First-principles data

compound & space group & system & experiment & theory & remark & result \\
\hline
MoPt4 & R-3m & - & - & EAM (force field) & - & Hill shear modulus 47.99 GPa; aggregate Young's modulus Y (VRH) 135.0 GPa; C11 326.5 GPa; C12 209.2 GPa; C13 191.7 GPa; C33 334.3 GPa \\
Sr3IrC4 & C2/m & - & - & r2SCAN & - & E_form -0.24 eV atom⁻¹ \\
Fe2Co4Zn2C & I4/mmm & - & - & r2SCAN+SOC & - & orbital moment of Co for c-axis magnetisation 0.030 μ_B; orbital moment of C for c-axis magnetisation -0.003 μ_B; μ_orb of Co (spins ∥ a) 0.053 μ_B; μ_orb of C (spins ∥ a) -0.001 μ_B \\
C10H11FINO2 & P-1 & - & - & r2SCAN+rVV10 & - & NN H–N separation 1.01 Å; NN C–H separation 1.08 Å; NN C–O separation 1.21 Å; NN C–F separation 1.35 Å; distance between nearest carbon atoms 1.38 Å; NN C–N separation 1.38 Å \\
Ti8SnSi7 & P-1 & - & - & r2SCAN & - & rigidity modulus 91 GPa; E-modulus 227 GPa \\
C15 TaCo2 & Fd-3m & - & - & r2SCAN & - & net magnetization 1.04 μB/atom \\
YZr2Cu6 & P6/mmm & - & - & r2SCAN & - & electric field gradient Vzz at Cu 6.54 ×10²¹ V/m²; ηQ(Cu) 0.35; size of the Cu NMR quadrupolar coupling CQ 34.8 MHz; maximum copper nuclear quadrupole resonance (NQR) frequency 17.8 MHz \\
SrCaPd4In2 & P-6m2 & - & - & r2SCAN & - & spectral reflectance R(λ) at 450 nm 46 %; spectral reflectance R(λ) at 550 nm 53 %; spectral reflectance R(λ) at 633 nm 56 %; spectral reflectance R(λ) at 650 nm 60 % \\
MgGa2GeN4 & I-42m & (001) surface, ending in half a plane of Ga over 2 N, from the bulk band edges & - & r2SCAN & - & surface ionisation energy 5.08 eV \\
ditantalum pentoxide (Ta2O5) & Cm & - & - & r2SCAN & - & electron band mass 3.40 m₀ \\
Hg3MoSe2F6 & P-1 & - & - & r2SCAN+U & - & site-projected magnetic moment of Mo 1.10 μ_B \\
BaLa2O4 & Fd-3m & - & - & r2SCAN & - & ε(0) 18.3 \\
AgCNS & R3m & +1.5% uniaxial strain along [1-100] & AgCNS (C2/c): band gap = 3.4 eV (powder, nanostructure, diffuse reflectance) & r2SCAN & - & theoretical electronic band gap 2.57 eV \\
Y4Rh7As6 & Im-3m & - & - & r2SCAN & - & net magnetization 0.00 μB/atom \\
delafossite PtCoO2 & - & +2.4% biaxial strain parallel to (0001) & - & PET-MAD-S 1.6 (machine-learned potential) & - & lowest zone-center optical phonon frequency (negative if imaginary) 151.6 cm-1 \\
K2TeI3Br & Fmm2 & - & - & HSE06 & - & elastic Debye temperature θD 96.30 K \\
Y3O4Br & Cmcm & Vac(Br) defect & - & r2SCAN with HSE06 band edges & - & trap level Et − Ev (+1/0) 4.16 eV; trap depth Ec − Et (+1/0) 1.61 eV; trap level Et − Ev (0/−1) 4.90 eV; trap depth Ec − Et (0/−1) 0.88 eV \\
Mn(H2PO2)2 & R-3 & - & - & r2SCAN & - & energy above the convex hull 43 meV/atom; cohesive energy (E_coh) 4.08 eV atom⁻¹; calculated density 1.86 g/cm3 \\
non-crystalline zirconium-oxygen (33.3 at.% Zr and 66.7 at.% O) & - & Mg(i) defect, average over sites & - & HSE06 & this method missed its lab check; a learned potential made the glass; only 1 of 6 sites gave a value & vertical defect level above Ev, charge state +1 to +2 2.84 eV; vertical CTL (+1 → +2) depth from the CBM 2.14 eV; vertical defect level above Ev, charge state 0 to +1 3.68 eV; vertical CTL (0 → +1) depth from the CBM 1.30 eV \\
Lu2WO6 & P212121 & F(O) defect, on the 4a site, fractional coordinates 0.09, 0.84, 0.03 & - & HSE06 & - & trap level Et − Ev (+1/0) 3.91 eV; trap depth Ec − Et (+1/0) 1.06 eV \\
tetragonal rutile tin(IV) oxide & - & - & - & r2SCAN & - & average O 1s screening shift 1.66 eV \\
Ti3Ni & P4/mmm & - & - & HSE06 & - & lowest zone-center optical phonon frequency (negative if imaginary) 147.7 cm-1 \\
diplutonium trioxide (Pu2O3) & P-3m1 & - & a = 3.841, c = 5.958 Å (β, hexagonal), density = 11.47 g/cm³ (β, hexagonal) & PBEsol & - & lattice parameter along the a axis 3.723 Å; lattice constant c 5.834 Å; calculated density 12.71 g/cm3; mean nearest-neighbour distance 2.318 Å \\
CrVO4-type InPO4 & Cmcm & Zn on In's site & - & HSE06 & further charges may be stable & trap level Et − Ev (0/−1) 0.65 eV; trap depth Ec − Et (0/−1) 3.81 eV \\
Mg5Pd6P & Cmmm & - & - & r2SCAN & - & mean Bader effective charge QB of Mg 1.59 e; mean Bader effective charge QB of Pd -1.26 e; mean Bader effective charge QB of P -0.37 e \\
CaHOF & Pmn21 & - & - & LDA & - & V/N 11.5 Å³/atom \\
Sr2Au5Zn5 & Pmmm & - & - & r2SCAN & - & average Bader volume of Sr 18.8 Å^3; average Bader volume of Au 23.5 Å^3; average Bader volume of Zn 16.3 Å^3 \\
PbTi3O7 & P21/m & holes & - & r2SCAN+SOC & - & (S²σ/τ)_max at T = 300 K 11 ×10¹⁰ W/(m K² s); (S²σ/τ)_max at T = 600 K 20 ×10¹⁰ W/(m K² s); (S²σ/τ)_max at T = 900 K 24 ×10¹⁰ W/(m K² s) \\
RaSr3Ti4O12 & P4/mmm & - & - & r2SCAN shifted to the HSE06 gap & - & refractive index perpendicular to the c axis at 589 nm 2.35; n (E ∥ c, λ = 589 nm) 2.36 \\
La4AsS3 & R-3m & - & - & r2SCAN & - & E_form -2.31 eV atom⁻¹ \\
Y3PdN & Cmcm & - & - & r2SCAN & - & stiffness coefficient c11 161 GPa; stiffness coefficient c12 63.3 GPa; stiffness coefficient c13 63.6 GPa; stiffness coefficient c22 155 GPa; stiffness coefficient c23 64.8 GPa; stiffness coefficient c33 136 GPa \\
dipotassium hexachlororhenate (K2ReCl6) & P4/mnc & - & - & r2SCAN+rVV10 shifted to the HSE06 gap & - & direct-transition absorption onset at α = 1 × 10⁴ cm⁻¹ 3.25 eV; theoretical absorption threshold measured from the band-gap energy 0.50 eV; direct-transition absorption onset at α = 10 × 10⁴ cm⁻¹ 3.31 eV; direct contribution to the absorption coefficient at 589 nm 0.00 per μm; theoretical maximum power conversion efficiency of a 0.5 μm thick solar cell from direct absorption 1.4 % \\